DFT results

Calculations on Sc2Mn3Os (space group P63/mmc) with r2SCAN meta-GGA yield a mean atomic volume of 16.2 Å3/atom.
With r²SCAN+rVV10, we obtain for ilmenite-type MnGeO3 (space group R-3) a mean atomic volume of 10.3 Å3/atom. Experiment gives MnGeO3 (Pbca) a volume of 12.20 Å³/atom (diffraction).
Calculations on wurtzite GaN (space group P63mc) with GGA-PBEsol yield a mean atomic volume of 11.4 Å3/atom. Experimentally, it has a volume of 11.52 Å³/atom (diffraction).
With GGA-PBEsol, we obtain for MgPb₂S₂Se (space group I4/mmm, no. 139) a mean atomic volume of 24.0 Å3/atom.
With PET-OMat-S (machine-learned potential), we obtain for α-Sc a mean atomic volume of 24.7 Å3/atom. In the lab, it shows a volume of 25.00 Å³/atom (diffraction).
Calculations on LiBiO₂ (space group R3̄m, no. 166) with r²SCAN+rVV10 yield a mean atomic volume of 13.1 Å3/atom. Experimentally, LiBiO2 (Ibam) has a volume of 14.51 Å³/atom (diffraction).
With r2SCAN meta-GGA, we obtain for ordered K₀.₅Na₀.₅CrO₂ (space group Imma, no. 74) a mean atomic volume of 11.0 Å3/atom.
With PET-OMAD-S (machine-learned potential), we obtain for MgO (space group Fm-3m) a mean atomic volume of 9.4 Å3/atom. When it is measured, the volume is 9.35 Å³/atom (300 K, diffraction).
With r²SCAN+rVV10, we obtain for LiYSe₂ (space group P3m1, no. 156) a mean atomic volume of 24.9 Å3/atom.
Calculations on Li5Ba2Zr3N7 (space group R3m) with r2SCAN meta-GGA yield a mean atomic volume of 12.3 Å3/atom.
With r²SCAN+rVV10, we obtain for PbZrCl₂ (space group P6̄m2, no. 187) a mean atomic volume of 26.3 Å3/atom.
Calculations on Li4CaAs2 (space group R-3m) with r2SCAN meta-GGA yield a mean atomic volume of 17.9 Å3/atom.
Calculations on Na₂SO₄ (space group Fd3̄m, no. 227) with r2SCAN meta-GGA yield a mean atomic volume of 11.2 Å3/atom. Experiment gives Na2SO4 (Cmcm) a volume of 12.57 Å³/atom (diffraction).
Calculations on InSnSbO₆ (space group P312, no. 149) with HSE06 hybrid DFT yield a mean atomic volume of 12.2 Å3/atom.
With GGA-PBEsol, we obtain for ordered Al₀.₇₅In₀.₂₅Sb (space group P4̄3m, no. 215) a mean atomic volume of 30.5 Å3/atom.
With r2SCAN meta-GGA, we obtain for Zn₁₆SbS₁₅ (space group I4̄3m, no. 217) (non-spin-polarized) a mean atomic volume of 20.1 Å3/atom.
With PET-OMAD-S (machine-learned potential), we obtain for SiPt (space group Pmma, no. 51) a mean atomic volume of 14.2 Å3/atom. In experiments on SiPt (Pnma), the volume is 14.79 Å³/atom (diffraction).
With r2SCAN meta-GGA, we obtain for NaSrBi (space group P63/mmc) a mean atomic volume of 33.6 Å3/atom.
With r2SCAN meta-GGA, we obtain for orthorhombic OsB2 (space group Pmmn) (+1.2% biaxial strain in the (010) plane) a mean atomic volume of 9.3 Å3/atom. In experiments on unstrained OsB2 (Pmmn), the volume is 9.14 Å³/atom (diffraction).
Calculations on Na4FeO5 (space group P-1) with r²SCAN+U yield a mean atomic volume of 12.1 Å3/atom.
Calculations on AgIr₃ (space group Pm3̄m, no. 221) with LAK yield a mean atomic volume of 15.6 Å3/atom.
With r2SCAN meta-GGA, we obtain for KGdO2 (space group R-3m) a mean atomic volume of 16.6 Å3/atom.
With r2SCAN meta-GGA, we obtain for Pt2Si (space group I4/mmm) (-3% biaxial strain in the (001) plane) a mean atomic volume of 15.1 Å3/atom. Experiment gives unstrained Pt2Si (I4/mmm) a volume of 15.49 Å³/atom (diffraction).
Calculations on BN (space group F-43m) (-3% biaxial strain in the (110) plane) with WC yield a mean atomic volume of 5.6 Å3/atom. In experiments on unstrained BN (F-43m), the volume is 5.91 Å³/atom (diffraction).
With r2SCAN meta-GGA, we obtain for Ta₄Ir₃Pd (space group P4/mmm, no. 123) a mean atomic volume of 15.9 Å3/atom.
Calculations on MgBeGeSe₄ (space group I4̄, no. 82) with r²SCAN+rVV10 yield a mean atomic volume of 23.3 Å3/atom.
With GGA-PBE, we obtain for KInTe2 (space group I4/mcm) a mean atomic volume of 36.2 Å3/atom. When KInTe2 (I4/mcm) is measured, the volume is 33.78 Å³/atom (296 K, diffraction).
With HSE06+D3, we obtain for CdS (space group R3m) a mean atomic volume of 23.9 Å3/atom. As measured, CdS (F-43m) has a volume of 24.81 Å³/atom (diffraction).
With r²SCAN+rVV10, we obtain for AgTi₂Si₂N₅ (space group P3̄m1, no. 164) a mean atomic volume of 11.3 Å3/atom.
With GGA-PBEsol, we obtain for A15 Mo3Si (space group Pm-3n) a mean atomic volume of 14.4 Å3/atom. In the lab, it shows a volume of 14.61 Å³/atom (diffraction).
Calculations on AlP₃O₉ (space group C2/c, no. 15) with r2SCAN meta-GGA yield a mean atomic volume of 11.7 Å3/atom. Experiment gives AlP3O9 (P21/c) a volume of 13.98 Å³/atom (296 K, diffraction).
Calculations on LuOCl (space group Pmmn, no. 59) with HSE06+D3 yield a mean atomic volume of 20.2 Å3/atom.